DFT results

With r2SCAN+rVV10, we obtain for CsGdMgTe3 (Cmcm) a magnetic moment of 0.0 μB per atom.

Calculations on Sr$_2$Ag$_2$CoO$_2$Se$_2$ (No. 139) with DFT-PBEsol yield a magnetic moment of 0.3 μB per atom.

Calculations on Ca$_2$RuN$_2$ (No. 12) with DFT (r2SCAN) yield a magnetic moment of 0.0 μB per atom.

Calculations on VCuCd$_2$ (No. 123) with DFT (LDA) (remark: not the ground state) yield a magnetic moment of 0.4 μB per atom.

With vdW-DF3-opt2, we obtain for Cs2Cl (P-3m1) a magnetic moment of 0.0 μB per atom.

With DFT (r2SCAN), we obtain for Ag2Cr2VS6 (C2/m) a magnetic moment of 0.6 μB per atom.

Calculations on Co2Ni2Cu (P-3m1) with DFT (r2SCAN) yield a magnetic moment of 0.0 μB per atom.

Calculations on CrCoPt$_2$ (No. 123) (+3% biaxial strain in the (001) plane) with hybrid DFT (HSE06) (remark: doubtful: the cells may be in different spin or electronic states, so their differences needn't come from the stated change) yield a magnetic moment of 1.5 μB per atom.

Calculations on Sc$_2$NiAlO$_6$ (No. 146) with DFT (r2SCAN) yield a magnetic moment of 0.1 μB per atom.

Calculations on Ho$_3$GaTe$_2$ (No. 12) with r2SCAN+rVV10 (remark: 4f moments left out) yield a magnetic moment of 0.0 μB per atom.

Calculations on AgCuPtO4 (C2/m) with DFT (r2SCAN) yield a magnetic moment of 0.0 μB per atom.

With mBEEF, we obtain for Rb$_2$NaFeBr$_6$ (No. 225) (on the lattice of Cs2NaFeBr6) a magnetic moment of 0.5 μB per atom.

With HSE06+D3, we obtain for corundum-type Co$_4$Nb$_2$O$_9$ (remark: D3 may have made this false; in its own antiferromagnetic order) a magnetic moment of 0.0 μB per atom.

With DFT (r2SCAN), we obtain for Ta$_4$CrMn (No. 123) a magnetic moment of 0.0 μB per atom.

Calculations on LiBaYMg$_2$Ag$_2$Sb$_4$ (No. 11) with DFT (r2SCAN) yield a magnetic moment of 0.0 μB per atom.

With r2SCAN-L, we obtain for FeGaO3 (P63/mmc) (spins up-down-up-down) a magnetic moment of 0.0 μB per atom. Experiment gives FeGaO3 (orthorhombic Pc2_1n, Pna21) a saturation moment per atom of 0.09 μB (ceramic, 5 K, vibrating sample magnetometry).

With HSEsol, we obtain for Ga$_5$Al$_3$As$_8$ (No. 81) a magnetic moment of 0.0 μB per atom.

With r2SCANh, we obtain for Zn$_8$Ge$_4$Si$_4$AsP$_{15}$ (No. 1) a magnetic moment of 0.0 μB per atom.

With DFT (r2SCAN), we obtain for 3R-Ta$_2$CS$_2$ (No. 166) a magnetic moment of 0.0 μB per atom.

With DFT (r2SCAN), we obtain for Hf$_4$NiRu$_3$ (No. 47) a magnetic moment of 0.0 μB per atom.

Calculations on NiCN2 (P63/mmc) with DFT (r2SCAN) yield a magnetic moment of 0.0 μB per atom.

Calculations on BiMnF$_6$ (No. 148) (on the lattice of BiRuF6) with hybrid DFT (HSE06) yield a magnetic moment of 0.5 μB per atom.

With DFT (r2SCAN), we obtain for Ti$_6$NiZn$_5$ (No. 71) a magnetic moment of 0.0 μB per atom.

With DFT (r2SCAN), we obtain for CsGdBeF6 (P21/m) a magnetic moment of 0.8 μB per atom.

With vdW-DF-C09, we obtain for Sr$_2$MnBr$_6$ (No. 148) a magnetic moment of 0.6 μB per atom.

With DFT (r2SCAN), we obtain for Rb$_2$Na$_2$BaF$_7$ (No. 12) a magnetic moment of 0.1 μB per atom.

Calculations on Ba$_3$PbUS$_6$ (No. 167) with r2SCAN+rVV10 yield a magnetic moment of 0.0 μB per atom.

With DFT (r2SCAN), we obtain for HfZn$_3$ (No. 166) a magnetic moment of 0.0 μB per atom.

With r2SCAN+U, we obtain for Ca$_2$MnRuO$_6$ (No. 11) a magnetic moment of 0.1 μB per atom.

Calculations on Na$_6$Cu$_3$Ti$_2$GeO$_{12}$ (No. 12) with r2SCAN+U (remark: the magnetic order is undecided) yield a magnetic moment of 0.1 μB per atom.

Calculations on AlBPN (No. 160) with hybrid DFT (HSE06) yield a magnetic moment of 0.0 μB per atom.

Calculations on AgAlGe$_2$P$_4$ (No. 82) with HSE06+D3 yield a magnetic moment of 0.0 μB per atom.